{"compound": "AsNiTa2", "space_group": "P21/m", "method": "r²SCAN", "average volume per atom [A^3/atom]": 15.2}
{"compound": "Li(H2SeO3)(HSeO3)", "space_group": "Pc", "method": "optB86b-vdW", "ΔHf [eV/atom]": -1.12, "lab value": "formation enthalpy = -1371.7 kJ/mol (single crystal, 298.15 K, solution calorimetry)"}
{"compound": "HgS2Sn", "space_group": "R-3m", "system": "(11-20) surface plane, 3.6 Å thick", "method": "HSE", "calculated band gap [eV]": 2.71}
{"compound": "BCo2Re3Ta3", "space_group": "P-62m", "method": "r²SCAN", "magnetic moment per atom [μB per atom]": 0.00}
{"compound": "BeSe2Zn", "space_group": "Pna21", "system": "electron carriers", "method": "HSE06 + SOC", "thermopower S with 1e+18 carriers/cm³ at 900 K [μV K⁻¹]": -618, "thermopower S with 1e+19 carriers/cm³ at 900 K [μV K⁻¹]": -427, "thermopower S with 1e+20 carriers/cm³ at 900 K [μV K⁻¹]": -266, "thermopower S with 1e+21 carriers/cm³ at 900 K [μV K⁻¹]": -130}
{"compound": "Cl6Li3Tl", "space_group": "R3", "method": "HSE", "calculated band gap [eV]": 3.51}
{"compound": "C8H20N2O2Sn", "space_group": "Aea2", "method": "r2SCAN+rVV10", "energy above the convex hull [meV atom⁻¹]": 153, "cohesive energy per atom [eV/atom]": 4.10, "ρ_calc [g/cm³]": 1.72, "ΔHf (incl. SOC) [eV/atom]": -0.249}
{"compound": "IrPd5", "space_group": "Cmmm", "method": "r²SCAN", "nearest-neighbour Ir–Pd distance [angstrom]": 2.73, "closest Pd–Pd contact distance [angstrom]": 2.73}
{"compound": "TeZn", "space_group": "P6422", "system": "biaxial ε∥ = -3.6%, (11-20) plane", "method": "QSGW", "calculated band gap [eV]": 1.64, "lab value": "unstrained TeZn (F-43m): band gap = 2.26 eV (bulk)"}
{"compound": "monoclinic perovskite LaO3V", "method": "r2SCAN+U", "number of 2p electrons per oxygen atom in filled states": 4.9, "occupied O 2p band centre relative to the VBM [eV]": -4.26}
{"compound": "InIrRhSc", "space_group": "F-43m", "method": "r²SCAN", "wavelength of the dip in reflectivity [nm]": 460, "reflectance at the dip minimum [%]": 37}
{"compound": "CuNi2Pt2Ru3", "space_group": "I4mm", "method": "rVV10", "D(E) averaged from about 0.4 eV below to about 0.4 eV above EF [states/eV per atom]": 1.438}
{"compound": "AgCuI4Mg", "space_group": "Ama2", "method": "GFN1-xTB (tight binding)", "calculated band gap [eV]": 2.50}
{"compound": "Mn4Os5Tc", "space_group": "P4/mmm", "system": "double counting: fixed, kelvin: 600", "method": "PBEsol+DMFT at 600 K with a fixed double counting", "magnetic-ion PDOS normalized to the total DOS at the poorer DMFT gap edge (0 when the gap is absent or determined by a wide band) [%]": 0.00}
{"compound": "Cr4GeC2As", "space_group": "P-6m2", "method": "GGA-PBEsol", "average volume per atom [A^3/atom]": 10.9}
{"compound": "InOSr3", "space_group": "Pm-3m", "system": "(111) surface plane, terminated by a half layer of O, with Sr3In beneath", "method": "r2SCAN+rVV10", "work function [eV]": 3.30}
{"compound": "F4MnTl2", "space_group": "I4/mmm", "method": "r2SCAN+U", "hole effective mass mh* in the (001) plane [m0]": 27, "hole effective mass along c [m0]": 14}
{"compound": "L10 FePt", "system": "double counting: fixed, kelvin: 600", "method": "r2SCAN+DMFT at 600 K with a fixed double counting, paramagnetic", "band gap of the paramagnetic state from DMFT [eV]": 0.0}
{"compound": "NiFe0.25Pt0.75", "space_group": "P4/mmm", "system": "random mixed crystal", "method": "r²SCAN", "average sphere-integrated spin moment magnitude per Ni atom [μB]": 0.91, "average sphere-integrated spin moment magnitude per Pt atom [μB]": 0.34, "average sphere-integrated spin moment magnitude per Fe atom [μB]": 3.28}
{"compound": "Au6ScSi2", "space_group": "P4/mmm", "method": "r²SCAN", "Vzz(Sc) [×10²¹ V/m²]": -0.51, "quadrupole asymmetry parameter for scandium": 0.00, "abs(CQ) for Sc [MHz]": 2.69, "position of the highest-frequency peak in the scandium NQR spectrum [MHz]": 0.576, "quadrupole asymmetry parameter for silicon": 0.00}
{"compound": "C12H4N4S3", "space_group": "Pna21", "system": "at 3 GPa", "method": "LDA", "calculated minimum direct band gap [eV]": 1.157}
{"compound": "Cd2Cl7Fr3", "space_group": "I4/mmm", "method": "r2SCAN+rVV10", "m*_DOS (electrons) [m0]": 0.51, "Nc at 300 K [cm⁻³]": 9.2e+18, "ΔE to next CB [eV]": 1.10, "hole mass [m0]": 2.0, "hole density-of-states effective mass [m0]": 7.9, "valence-band effective DOS at 300 K [cm⁻³]": 5.6e+20}
{"compound": "zinc-blende BP", "method": "r²SCAN", "remark": "without LO-TO splitting", "top zone-centre optical mode [cm⁻¹]": 819, "lab value": "highest zone-centre phonon = 794 cm⁻¹ (zinc blende, 300 K, Raman scattering)"}
{"compound": "HfS3Zn", "space_group": "R-3c", "method": "r²SCAN", "conduction-band effective mass [m0]": 0.42}
{"compound": "BaIn9Sr2", "space_group": "R-3m", "method": "r²SCAN", "abs(CQ) for Sr [MHz]": 5.75, "position of the highest-frequency peak in the strontium NQR spectrum [MHz]": 0.958}
{"compound": "Bi4Eu3S9", "space_group": "Pnma", "method": "r2SCAN+rVV10", "number of 3p electrons per sulfur atom in filled states": 4.7, "sulfur 3p band centre (filled states only, Fermi level at zero) [eV]": -3.77}
{"compound": "AcLa2Po3", "space_group": "P-3m1", "method": "r²SCAN", "magnetic moment per atom [μB per atom]": 0.00}
{"compound": "Br6Li2NaSb", "space_group": "R3", "method": "r2SCAN+rVV10", "average Bader volume of Na [Å^3]": 9.6, "average Bader volume of Li [Å^3]": 3.9, "average Bader volume of Sb [Å^3]": 20.8, "average Bader volume of Br [Å^3]": 38.4}
{"compound": "Cl12Cu5Fe", "space_group": "P-1", "method": "r2SCAN+U+rVV10", "energy above the convex hull [meV atom⁻¹]": 10, "ρ_calc [g/cm³]": 3.50}
{"compound": "La3Pt4Ga2", "space_group": "C2/m", "method": "r²SCAN", "lanthanum 5d density of states at the Fermi energy per eV per lanthanum atom": 0.78, "lanthanum 4f density of states at the Fermi energy per eV per lanthanum atom": 0.084, "platinum 5d density of states at the Fermi energy per eV per platinum atom": 0.20, "gallium 4s density of states at the Fermi energy per eV per gallium atom": 0.060, "gallium 4p density of states at the Fermi energy per eV per gallium atom": 0.49}
{"compound": "KNiO2", "space_group": "P-1", "system": "temperature: 300", "method": "HSE", "4ph share of the total scattering rate of heat-carrying phonons at 300 K (HSE06 phonon BTE) [%]": 6.8, "phonon MFP at 50% of cumulative κL at 300 K from the HSE06 Boltzmann transport equation [nm]": 10.0}
{"compound": "FeMnTa", "space_group": "Imma", "method": "r2SCAN + SOC", "anisotropy constant K [MJ/m³]": 2.73, "magnetic anisotropy energy (MAE) [meV per magnetic atom]": 0.35, "magnetocrystalline anisotropy field μ₀H_A [T]": 6.4, "magnetic hardness parameter": 1.73, "theoretical maximum energy product [kJ/m³]": 229, "spin magnetisation [T]": 1.07}